Simulation summary

Crystal, Symmetry, System, measured, Functional, Remark, Result
RbBa2Ni2F11, "I4/mmm, #139", -, -, r2SCAN+U, -, ⟨μ_spin(Ni)⟩ including induced moments 1 μ_B
BaRuRhGe2, "I-4m2, #119", "(0 0 1) facet, top layer half a plane of Ba, then Ge", -, r2SCAN meta-GGA, -, surface energy γ 0.79 J m-2
La3CoAlS7, P63, -, -, r2SCAN meta-GGA, -, thermal expansion coefficient along the a axis at 300 K 11.8 10⁻⁶/K; thermal expansion coefficient along the b axis at 300 K 11.8 10⁻⁶/K; α_c(300 K) 5.4 10⁻⁶/K
ScB4, "P4/mbm, #127", -, -, r2SCAN meta-GGA, -, computed E_g 0.00 eV
dolomite calcium magnesium carbonate, "R-3, #148", -, "shear modulus 45 GPa (dolomite, isotropic polycrystal average), Young's modulus 116.6 GPa (dolomite), Poisson's ratio 0.295 (dolomite), C11 204.1 GPa (Brillouin scattering), C12 69 GPa (Brillouin scattering), C13 57.4 GPa (ultrasonic)", r2SCAN meta-GGA, -, isotropic shear modulus 48.7 GPa; orientation-averaged Young's modulus 126 GPa; ν_iso 0.292; elastic stiffness c11 217 GPa; elastic stiffness c12 72.7 GPa; elastic stiffness c13 63.5 GPa
Zn2ScPd3, "P4/mmm, #123", -, -, PET-OMAD-S (machine-learned potential), -, wavenumber of the lowest-lying optical phonon at the Brillouin zone centre (negative if imaginary) 87.42 cm^-1
CaNi4Si, "Cmmm, #65", -, -, r2SCAN meta-GGA, -, net spin moment 0.00 μB/atom
Ti3Nb2Rh, "Cmmm, #65", -, -, r2SCAN meta-GGA, -, compression modulus 158 GPa
As2S3O12, P21/c, -, -, r2SCAN+rVV10 shifted to the HSE06 gap, -, long-wavelength index of refraction 1.71; ε_∞ 2.93; refractive index at 589 nm 1.73; long-wavelength Δn 0.018; double refraction for 589 nm light 0.021; Abbe no. 51
CaFeSi2O6 hedenbergite, -, -, -, r2SCAN+U, -, net spin moment 0.00 μB/atom
Cs2InTiBr6, "C2/m, #12", -, -, HSE06 hybrid DFT, -, computed E_g 2.15 eV
TiCoNi2, P4/mmm, -, -, mBEEF, -, formation energy -0.41 eV atom⁻¹
amorphous B40Mo34W16Ti10, -, -, -, r2SCAN meta-GGA, a learned potential made the glass; this method failed its lab check, total thermal conductivity (T = 100 K) 1.76 W/(m·K); total thermal conductivity (T = 150 K) 2.53 W/(m·K); total thermal conductivity (T = 200 K) 3.28 W/(m·K); total thermal conductivity (T = 250 K) 4.03 W/(m·K); total thermal conductivity (T = 400 K) 6.30 W/(m·K); total thermal conductivity (T = 500 K) 7.84 W/(m·K)
EuZn(OH)4·H2O, P-1, -, -, r2SCAN meta-GGA, -, volume 9.9 Å^3/atom
BaSiF6, R-3m, "interstitial F, in the growth that favours it most", -, r2SCAN with HSE06 band edges, -, formation energy with the Fermi level at midgap 0.91 eV
SrCa6Zn2, C2/m, -, -, r2SCAN meta-GGA, -, formation energy -0.07 eV atom⁻¹
SrAgScSe3, "C2/m, #12", -, -, r2SCAN shifted to the HSE06 gap, -, computed onset–gap separation (E_onset − E_gap) 0.90 eV; direct absorption edge (α = 10 μm⁻¹) 2.64 eV; coefficient of direct absorption for 589 nm light 1.2 per μm; photovoltaic efficiency limit of a 0.5 μm film from direct optical transitions 13.5 %
Sr2IrPd3Sn4, P-4m2, -, -, r2SCAN meta-GGA, -, perceptual lightness L* 81; a* 2; b* 12; CIELAB chroma C* 12
WTiSn2Se8, "C2/m, #12", -, -, PET-OMAD-S (machine-learned potential), -, wavenumber of the lowest-lying optical phonon at the Brillouin zone centre (negative if imaginary) 29.08 cm^-1
Hf4AuIn, "P4/mmm, #123", -, -, r2SCAN meta-GGA, -, compression modulus 117 GPa
TaNiTe2, "P21/c, #14", -, -, r2SCAN+rVV10, -, Ni 3d orbital occupancy per atom 8.9; band center ε_3d − E_F of occupied Ni states -2.32 eV; Ta 5d orbital occupancy per atom 4.2; band center ε_5d − E_F of occupied Ta states -2.92 eV; Te 5s orbital occupancy per atom 1.8; band center ε_5s − E_F of occupied Te states -11.89 eV
NiPtGa, C2/m, -, -, r2SCAN meta-GGA, -, elastic constant C11 276 GPa; elastic constant C12 189 GPa; elastic constant C13 146 GPa; elastic constant C22 271 GPa; elastic constant C23 154 GPa; elastic constant C33 308 GPa
LaMnOSe2, "C2/m, #12", -, -, r2SCAN meta-GGA, -, mean on-site interatomic force constant (IFC) for La 129 N/m; mean on-site interatomic force constant (IFC) for Mn 138 N/m; mean on-site interatomic force constant (IFC) for O 119 N/m; mean on-site interatomic force constant (IFC) for Se 82 N/m
VCr4Mn5, "P4/mmm, #123", -, -, r2SCAN meta-GGA, -, ε_2^inter(0.5 eV) 15; ε_2^inter(0.75 eV) 6.9; ε_2^inter(1 eV) 8.2; ε_2^inter(1.25 eV) 13; ε_2^inter(1.5 eV) 17; ε_2^inter(2 eV) 13
D019 YMg3, "P63/mmc, #194", -, -, r2SCAN+SOC, -, volume 25.1 Å^3/atom
Pt2AlCrO8, "Immm, #71", -, -, r2SCAN meta-GGA, -, O 2p orbital occupancy per atom 4.9; band center ε_2p − E_F of occupied O states -4.18 eV
Na2AgPSe4, "I-4, #82", -, -, r2SCAN+rVV10, -, electron DOS mass m_de 1.1 m_e; effective density of states in the conduction band at 300 K 3e+19 cm^-3; energy difference between the first and second conduction bands 1.61 eV; hole mass 1.1 m_e; hole DOS effective mass 1.2 m_e; effective valence band density of states (300 K) 3.4e+19 cm^-3
PbIn2Se2Te2, I-4m2, -, -, r2SCAN meta-GGA, -, volume 31.3 Å^3/atom
V2MoC3, "P63/mmc, #194", -, -, r2SCAN meta-GGA, -, ρ 6.82 g cm⁻³; energy relative to competing phases 40 meV/atom; cohesive energy per atom 6.72 eV atom⁻¹; electronic density of states at the Fermi level N(E_F) 0.27 per eV per atom
CrAsO4 (chromium arsenate), "Cmmm, #65", -, -, r2SCAN+U and HSE06, -, ν of the strongest IR band 487 cm^-1; intensity of the strongest infrared line 1496 km/mol; summed IR intensity ΣI_IR 5192 km/mol; highest polar LO phonon frequency 867 cm^-1
CsRbKBi, "F-43m, #216", -, -, PBEsol+D3, -, wavenumber of the lowest-lying optical phonon at the Brillouin zone centre (negative if imaginary) 42.82 cm^-1
Pt8Ga2As, "P4/mmm, #123", -, -, r2SCAN meta-GGA, -, mean Bader basin volume V_Bader of Pt 17.1 Å³; mean Bader basin volume V_Bader of Ga 10.3 Å³; mean Bader basin volume V_Bader of As 13.0 Å³